First-principles data

formula, symmetry, system, measured, functional, remark, result
rhombohedral MgZnO2, "R-3m, #166", -, "MgZnO2 (alloy, P63mc): band gap = 4.5 eV (film)", r2SCAN, -, computed band gap 3.38 eV
orthorhombic Hf2PdZn3, "Fmmm, #69", -, -, r2SCAN, -, C_abs/V of a small sphere in water (400–700 nm) 17 μm²/μm³; C_abs/V of a small sphere in water (700–1350 nm) 6.0 μm²/μm³
tetragonal TaNb2Si2, "P4/mbm, #127", -, -, PET-OMat-S (machine-learned potential), -, volume per atom 16.0 Å3/atom
tetragonal La3Si2, "P4/mbm, #127", -, -, "MACE-MPA-0 (a learned potential that was trained on PBE), at its own relaxed structure and not DFT's", -, E_f -0.65 eV atom⁻¹
tetragonal CdSb2, "I4122, #98", -, -, r2SCAN+rVV10, "may be too low, without LO-TO splitting", high-frequency edge of the phonon DOS 185 1/cm
Sr2Rh3Sn, R-3m, -, -, WC, doubtful: it includes the strain energy of another functional's geometry, E_f -0.51 eV atom⁻¹
NiS(02-21) on CaAg(001), -, -, -, r2SCAN+rVV10, -, ideal work of separation 2.27 J m⁻²; minimum interfacial distance 2.50 Å; CPD 2.22 eV
AgAsO3, R-3, electrons, -, HSE06 + SOC, -, peak thermoelectric power factor per relaxation time at 300 K 2.3 ×10¹⁰ W/(m K² s); peak thermoelectric power factor per relaxation time at 600 K 6.3 ×10¹⁰ W/(m K² s); peak thermoelectric power factor per relaxation time at 900 K 11 ×10¹⁰ W/(m K² s)
orthorhombic YSn3, "Amm2, #38", -, -, r2SCAN, -, mean Bader atomic volume of yttrium 17.4 Å3; mean Bader atomic volume of tin 30.2 Å3
Y2SiO5, P21/c, "(010) surface, ending in O over Y2O2", -, r2SCAN, -, computed energy gap at the surface 4.54 eV
rhombohedral Ti8C5, "R-3m, #166", -, -, r2SCAN, -, E_f -0.81 eV atom⁻¹
P-43m Cu3NbSe4(100) on Fd-3m Ge(100), -, -, -, r2SCAN+rVV10, -, minimum interfacial distance 2.42 Å
P-3m1 MgCl2(0001) on F-43m BeSe(110), -, -, -, r2SCAN+rVV10, -, ideal work of separation 0.157 J m⁻²; minimum interfacial distance 3.50 Å; potential step due to the interface dipole -0.0285 eV
Ca2Cu4GeSb3, P-4m2, -, -, r2SCAN, -, copper 3d occupation number per atom 9.8; centre of gravity of the occupied Cu 3d states with respect to the Fermi energy -3.26 eV; germanium 4s occupation number per atom 1.7; centre of gravity of the occupied Ge 4s states with respect to the Fermi energy -7.98 eV; germanium 4p occupation number per atom 3.1; centre of gravity of the occupied Ge 4p states with respect to the Fermi energy -3.29 eV
orthorhombic MnNiIrPt, "Pmmm, #47", -, -, PBEsol, -, min. optical phonon freq. at Γ (imag. as negative) 120.3 1/cm
Cu2MnTi3S8, R-3m, -, -, r2SCAN, -, sulfur 3p occupation number per atom 4.7; centre of gravity of the occupied S 3p states with respect to the Fermi energy -3.89 eV